DFT results

formula; space group; functional; result; expt.
rubidium yttrium niobium sulfide Rb3Y3NbS8; R-3m, #166; r²SCAN+rVV10; computed minimum direct band gap 0.49 eV; -
Zn2SiO4-III; -; r2SCAN; computed minimum direct band gap 3.37 eV; Zn2SiO4 (willemite, R-3): band gap 5.4 eV
sodium niobium oxide Na4NbO5; P-1, #2; HSE06; computed minimum direct band gap 2.47 eV; -
AgHBr; Fmmm, #69; HSE06; "computed minimum direct band gap 3.32 eV; computed energy gap including spin-orbit interaction 3.11 eV"; -
Zn2TeSe; P3m1, #156; r²SCAN+rVV10; "computed minimum direct band gap 1.00 eV; computed energy gap including spin-orbit interaction 0.74 eV"; ZnSe0.5Te0.5 (alloy, F-43m): band gap 2.12 eV, band gap 2.3 eV
magnesium ruthenium oxide MgRu2O6; P4_2/mnm, #136; GW (G0W0@HSE06); "computed minimum direct band gap 1.32 eV; QP weight at the VBM 0.72; QP renormalization factor Z_CBM 0.74"; -
FrLi2H3; Cmcm; HSE06; "computed minimum direct band gap 4.27 eV; computed energy gap including spin-orbit interaction 4.23 eV; computed smallest direct gap including spin–orbit coupling (SOC) 4.23 eV"; -
BaS2; Immm; HSE06; "computed minimum direct band gap 2.44 eV; computed energy gap including spin-orbit interaction 1.97 eV"; BaS2 (C2/c): band gap 2.7 eV (film, 295 K, optical transmission)
AgMn(PO4)2; P-1, #2; HSE06; computed minimum direct band gap 0.93 eV; -
rock-salt SrSe; Fm-3m; HSE06; "computed minimum direct band gap 3.74 eV; computed energy gap including spin-orbit interaction 2.95 eV"; smallest direct gap 4.47 eV (NaCl structure, 2 K, at X), optical gap 3.73 eV (NaCl type, 300 K, absorption edge)
TlGdW2O8; I-4; HSE06; "computed minimum direct band gap 3.19 eV; computed energy gap including spin-orbit interaction 2.83 eV"; -
cesium thallium cadmium bromide Cs2TlCd2Br7; I4/mmm, #139; r²SCAN+rVV10; "computed minimum direct band gap 2.66 eV; computed energy gap including spin-orbit interaction 2.08 eV"; -